Calculated properties

* Cr3(P2O7)2 in P21/c: r2SCAN+U E above hull 46 meV per atom, electronic DOS g(E_F) 0.18 per eV per atom, Sommerfeld parameter γ from the bare DOS at E_F 8.8 mJ/(mol K²), calculated density 3.36 g/cm³
* tetragonal Pt2TiO6 in P42/mnm, tetragonal: first-order quasi-harmonic phonons in HSE06 (with r2SCAN's k-mesh correction) orientationally averaged CLTE at T = 300 K calculated with HSE06 3.1 ppm/°C, average linear CTE (300–1000 K, HSE06) 4.4 ppm/°C, average Grüneisen parameter at 300 K (HSE06) 0.88, (∂P/∂T)_V at 300 K (HSE06) 2.39 MPa/K, HSE06 bulk modulus (Reuss average) at 300 K 259.4 GPa, HSE06 isobaric heat capacity at 300 K 157.5 J/(mol K)
* Ba2CaB18 in P4/mmm: DFT-r2SCAN E above hull 5 meV per atom, cohesive energy 6.09 eV atom⁻¹, electronic DOS g(E_F) 0.012 per eV per atom, Sommerfeld parameter γ from the bare DOS at E_F 0.6 mJ/(mol K²), calculated density 3.74 g/cm³
* Fe5Ga2Al in I4/mmm: DFT-r2SCAN E above hull 91 meV per atom, cohesive energy 4.15 eV atom⁻¹, electronic DOS g(E_F) 0.56 per eV per atom, Sommerfeld parameter γ from the bare DOS at E_F 10.48 mJ/(mol K²), calculated density 7.35 g/cm³
* tetragonal Hf26Nb2Mo4C19N13 in P4/mmm, tetragonal: r2SCAN, harmonic high-to-low edge ratio of the lowest-lying vibrational band gap at the r2SCAN level (1 if no gap opens) 1.18, r2SCAN zero-point vibrational energy 66.8 meV per atom, vib. entropy (298 K, r2SCAN) 1286 J/(mol K)
* L12 ZrIr3: DFT-r2SCAN molar heat capacity at constant volume at 50 K 29.2 J/(mol K), molar heat capacity at constant volume at 100 K 68.4 J/(mol K), molar heat capacity at constant volume at 200 K 90.0 J/(mol K), molar heat capacity at constant volume at 298 K 95.2 J/(mol K), molar heat capacity at constant volume at 600 K 98.8 J/(mol K), molar heat capacity at constant volume at 1000 K 99.2 J/(mol K)
* orthorhombic Sc4RuRh3 in Pmmm, orthorhombic: DFT-r2SCAN E above hull 0.0 meV per atom, cohesive energy 5.82 eV atom⁻¹, electronic DOS g(E_F) 0.30 per eV per atom, Sommerfeld parameter γ from the bare DOS at E_F 5.60 mJ/(mol K²), calculated density 7.44 g/cm³
* tetragonal ScCoGa5 in P4/mmm, tetragonal: DFT-r2SCAN E above hull 0.0 meV per atom, cohesive energy 3.71 eV atom⁻¹, electronic DOS g(E_F) 0.29 per eV per atom, Sommerfeld parameter γ from the bare DOS at E_F 4.76 mJ/(mol K²), calculated density 6.81 g/cm³
* rhombohedral GeP in R3m, rhombohedral: r2SCAN+rVV10 molar heat capacity at constant volume at 50 K 10.6 J/(mol K), molar heat capacity at constant volume at 100 K 22.8 J/(mol K), molar heat capacity at constant volume at 200 K 37.8 J/(mol K), molar heat capacity at constant volume at 298 K 43.6 J/(mol K), molar heat capacity at constant volume at 600 K 48.2 J/(mol K), molar heat capacity at constant volume at 1000 K 49.2 J/(mol K); vs experiment: GeP (C2/m): heat capacity = 44.36 J/(mol K) (298.15 K, low-temperature calorimetry)
* orthorhombic SrCaNb2O6 in Pmn21, orthorhombic, uniaxially strained by +2.25% along [010]: PBEsol+DMFT coefficient of the T-linear term in the electronic heat capacity 12.51 mJ/(mol K²)
* Ni21Zn2B20 in I4/mmm: DFT-r2SCAN E above hull 0.0 meV per atom, cohesive energy 5.48 eV atom⁻¹, electronic DOS g(E_F) 0.27 per eV per atom, Sommerfeld parameter γ from the bare DOS at E_F 27.9 mJ/(mol K²), calculated density 7.28 g/cm³
* CaFe2O4-type MgAl2O4: a learned potential, harmonic, at constant volume, without any electrons' part, on a structure that the potential relaxed and DFT didn't MLIP harmonic C_V(298 K) 115.5 J/(mol K); vs experiment: MgAl2O4 (spinel, Fd-3m): heat capacity = 115.94 J/(mol K) (298 K)